Crystal	Symmetry	Method	Result
YHfO3F	P21/c	r2SCANh	E_form -4.01 eV/atom
Cs2Hg3Se4	#72	a Pourbaix diagram (r2SCAN+rVV10, with tabulated energies of ions and oxides)	worst-case fractional loss of atoms except O and H by dissolution or volatilisation at pH 7 for potentials from −0.7 to 0.7 V 67 %; PBR based on oxygen-containing solid products at the largest decomposition driving force (pH 7, −0.7 to 0.7 V) 0.0; max. ΔG_pbx (pH 7, −0.7 to 0.7 V) 0.58 eV/atom
Sr3Ge2N2	P21/m	r2SCAN+rVV10	ratio of the largest to the intermediate principal plasma frequency 6.2
ZrSb	#63	r2SCAN+rVV10	E_form -0.84 eV/atom
SbClF2	#11	r2SCAN+D3	theoretical density 4.01 g/cc; energy relative to competing phases 31 meV atom⁻¹
MgPd4Ga3	#229	r²SCAN	hyperbolic bandwidth 0.00 eV; chroma C* 14; CIE 1976 lightness (L*) 73; colour coordinate a* 13; yellowness (b*) 5; plasma energy (minimum over polarisation directions) 7.25 eV
Pb2CdSTe2	#164	PBEsol	second-order elastic constant C33 71.04 GPa; second-order elastic constant C44 25.30 GPa; polycrystalline Poisson's ratio ν (Hill average) 0.324; longitudinal sound speed in the polycrystalline material 3.220 km s⁻¹; polycrystalline transverse sound velocity 1.641 km s⁻¹; Debye temperature (elastic) 179.2 K
YPd2Si2	#139	LDA	volume per atom 16.3 Å³ per atom
NaLi2AlH6	#14	r²SCAN	theoretical density 1.23 g/cc; energy relative to competing phases 24 meV atom⁻¹; cohesive energy Ec 2.48 eV/atom
KTi3Bi5	#191	r2SCAN+rVV10	total magnetic moment per atom 0.00 μ_B/atom
Sr2NbO3N	Cc	r2SCAN+rVV10	total magnetic moment per atom 0.00 μ_B/atom
hexagonal GST225	-	r2SCAN+D4	total magnetic moment per atom 0.00 μ_B/atom